Compound; Symmetry; Case; Functional; Remark; Result; experiment
α-V₂Zn₂O₇; -; vanadium on the zinc site, growth conditions most conducive to defect formation; r2SCAN with HSE06 band edges; -; "formation energy with Fermi level at valence band top (charge +3) -5.39 eV; formation energy with Fermi level at valence band top (charge +2) -4.39 eV; formation energy with Fermi level at valence band top (charge +1) -2.34 eV; formation energy with Fermi level at valence band top (charge 0) 0.78 eV"; -
rhombohedral RbTi₂P₃O₁₂; R3̄c; -; AM05; -; "lattice constant a 8.386 Å; lattice constant c 23.599 Å"; a = 8.29, c = 23.53 Å (295 K, diffraction)
Sr3V2O8; R-3m; -3.6% biaxial strain in the (0001) plane; PBEsol; -; volume 13.1 Å³/atom; unstrained Sr3V2O8 (R-3m): volume 14.10 Å³/atom (diffraction)
Sr2CaIn2As4; C2/m; -; HSE06+SOC; -; "undoped Seebeck coefficient with scattering by density of states (600 K) -448 μV/K; undoped Seebeck coefficient with scattering by density of states (900 K) -285 μV/K"; -
tetragonal AgHI₂; I4/mcm; -; PBEsol; doubtful; "mean electronic relative permittivity 7.574; long-wavelength refractive index (mean over directions) 2.752"; -
tetragonal In₃Pt₄Sr₂Sb; P4̄m2; -; r2SCAN; -; resistivity times mean free path along worst axis 65.0 ×10⁻¹⁶ Ω m²; -
orthorhombic CdNaSb; Pnma; -; r2SCAN+rVV10; -; "rms displacement at 298 K (Na, a) 0.162 Å; rms displacement at 298 K (Na, b) 0.174 Å; rms displacement at 298 K (Na, c) 0.167 Å; rms displacement at 298 K (Cd, a) 0.155 Å; rms displacement at 298 K (Cd, b) 0.134 Å; rms displacement at 298 K (Cd, c) 0.133 Å"; -
amorphous GaYO₃/4H-SiC interface; -; -; dielectric-dependent PBE0; a learned potential made the glass; calculated insulator gap 5.42 eV; -
hexagonal SrO; P6₃/mmc; -; r2SCAN; -; r2SCAN gap without the coupling 3.54 eV; SrO (Fm-3m): band gap 5.8 eV
tetragonal Pd₉Cr₂Sc; P4/mmm; -; r2SCAN; -; magnetic moment 0.00 μB/atom; -
C2/c Ta2O5(100) on R-3c AlF3(0001); -; -; r2SCAN+rVV10 with HSE06 band edges; -; "valence offset (film less substrate) 3.67 eV; conduction offset (film less substrate) -2.39 eV"; -
orthorhombic CuGe₃As₄; Pmn2₁; -; r2SCAN; -; "states at the Fermi level per eV per atom of its element (Cu 3d) 0.036; states at the Fermi level per eV per atom of its element (Ge 4s) 0.084; states at the Fermi level per eV per atom of its element (Ge 4p) 0.12; states at the Fermi level per eV per atom of its element (As 4s) 0.032; states at the Fermi level per eV per atom of its element (As 4p) 0.13"; -